Crystal, Space group, Case, Theory, Remark, Result, measured
FeRhCu4, Amm2, -, DFT-r2SCAN, -, average DOS within approximately ±0.2 eV of the Fermi level 0.621 states/eV per atom; spin polarisation of the electronic states near the Fermi level -41.73 %; maximum atom-resolved spin moment 3.198 μB, -
Pt4Au5, I4/mmm, "(110)-oriented surface, 18.1 Å slab", DFT-r2SCAN, -, average DOS within approximately ±0.2 eV of the Fermi level 0.730 states/eV per atom, -
BaCd3O4, Cmmm, -, DFT-PBEsol, -, average DOS within approximately ±0.2 eV of the Fermi level 0.137 states/eV per atom, -
WCu3, Fm-3m, -2.4% biaxial strain in the (001) plane, DFT-PBEsol, "doubtful: the average over energy may be far from the value at the Fermi level itself, and can even change the other way", average DOS within approximately ±0.2 eV of the Fermi level 0.573 states/eV per atom, -
TiPdNiAl, F-43m, -, AM05, -, average DOS within approximately ±0.2 eV of the Fermi level 0.859 states/eV per atom; Fermi-surface average of v_F 2.887 10⁵ m/s, -
Ca5Au4Mg, P4/mmm, uniaxial strain ∥ [001]: -1.2%, DFT-HSE06, -, average DOS within approximately ±0.2 eV of the Fermi level 0.463 states/eV per atom, -
B19 WIr, -, under biaxial strain of +1.6% in the (001) plane, DFT-PBEsol, -, average DOS within approximately ±0.2 eV of the Fermi level 0.605 states/eV per atom; Fermi-surface average of v_F 5.850 10⁵ m/s; E_strained − E_unstrained 16.90 meV atom⁻¹; average in-plane stress (tensile positive) 11.43 GPa, -
ScCuGa2, R-3m, -, DFT (LDA), -, average DOS within approximately ±0.2 eV of the Fermi level 0.415 states/eV per atom; Fermi-surface average of v_F 6.054 10⁵ m/s, -
PbSiP2, I-42d, on the lattice of CdSiP2, DFT (LDA), -, average DOS within approximately ±0.2 eV of the Fermi level 0.271 states/eV per atom, -
Ta4NbFe, C2/m, -, DFT-r2SCAN, -, average DOS within approximately ±0.2 eV of the Fermi level 0.846 states/eV per atom; spin polarisation of the electronic states near the Fermi level -5.04 %; maximum atom-resolved spin moment 1.625 μB, -
MgY2, P4/mmm, "(110) surface, 5.2 Å film", DFT-r2SCAN, -, average DOS within approximately ±0.2 eV of the Fermi level 1.456 states/eV per atom, -
rock-salt ZrN, Fm-3m, under biaxial strain of +3% in the (111) plane, DFT-r2SCAN, -, average DOS within approximately ±0.2 eV of the Fermi level 0.323 states/eV per atom; Fermi-surface average of v_F 10.13 10⁵ m/s; isotropically averaged Drude plasma energy 8.513 eV; ab-plane unscreened plasma frequency 8.458 eV; intraband plasma frequency ω_p (E ∥ c) 8.622 eV; mean ρ_0 × λ over crystal directions 7.108 10⁻¹⁶ Ω m², "ZrN (Fm-3m): plasma energy = 8.08 eV (film, Drude-Lorentz fit to a published dielectric function), plasma energy = 8.07 eV (film, 295 K, Drude-Lorentz fit to published optical spectra), plasma energy = 7.66 eV (film, 295 K, Drude-Lorentz fit to published optical spectra)"
Fe3Pt2Pd, P2/m, "(001) surface, 13.0 Å film", mTASK, -, average DOS within approximately ±0.2 eV of the Fermi level 0.605 states/eV per atom; spin polarisation of the electronic states near the Fermi level -55.71 %; maximum atom-resolved spin moment 3.514 μB, -
SrRuIrGa2, I-4m2, "(100) surface, 10.6 Å film", DFT-r2SCAN, -, average DOS within approximately ±0.2 eV of the Fermi level 0.649 states/eV per atom, -
VIrCoNi, Pmmm, -, LDA (VWN), -, average DOS within approximately ±0.2 eV of the Fermi level 0.720 states/eV per atom; Fermi-surface average of v_F 2.730 10⁵ m/s; spin polarisation of the electronic states near the Fermi level -20.71 %; maximum atom-resolved spin moment 0.629 μB, -
1T-VS2, -, -, rVV10, -, average DOS within approximately ±0.2 eV of the Fermi level 0.571 states/eV per atom; Fermi-surface average of v_F 3.079 10⁵ m/s; spin polarisation of the electronic states near the Fermi level 3.54 %; maximum atom-resolved spin moment 0.566 μB, -
CaRh3Ge2, P6/mmm, -, OFR2, "doubtful: the k-mesh, or the interpolation on it, may be too coarse", average DOS within approximately ±0.2 eV of the Fermi level 0.322 states/eV per atom, -
Sr2Zn3Ga4Pb, P-4m2, +1.6% uniaxial strain along [110], mBEEF, -, average DOS within approximately ±0.2 eV of the Fermi level 0.327 states/eV per atom, -
ScHfN, P-6m2, under 10 GPa pressure, TPSS, -, average DOS within approximately ±0.2 eV of the Fermi level 0.361 states/eV per atom, -
Ti2Hf3CN4, P-6m2, -, DFT-r2SCAN, -, average DOS within approximately ±0.2 eV of the Fermi level 0.708 states/eV per atom; elastic constant C11 431.7 GPa; elastic constant C12 151.9 GPa; elastic constant C13 88.56 GPa; elastic constant C33 664.9 GPa; elastic constant C44 -5.96 GPa, -
Nb2Co3Al, P4/mmm, -, PBEsol+SOC, -, average DOS within approximately ±0.2 eV of the Fermi level 0.892 states/eV per atom, -
V2Ni, Fmmm, under biaxial strain of +2% in the (010) plane, r2SCAN-L, -, average DOS within approximately ±0.2 eV of the Fermi level 1.069 states/eV per atom; Fermi-surface average of v_F 3.159 10⁵ m/s; E_strained − E_unstrained 7.505 meV atom⁻¹; average in-plane stress (tensile positive) 4.646 GPa, -
Rh2Ir, Immm, -, r2SCAN+rVV10, -, average DOS within approximately ±0.2 eV of the Fermi level 1.066 states/eV per atom; Fermi-surface average of v_F 5.076 10⁵ m/s, -
PbGe8C, R3m, -, DFT-r2SCAN, "doubtful: the k-mesh, or the interpolation on it, may be too coarse", average DOS within approximately ±0.2 eV of the Fermi level 0.079 states/eV per atom, -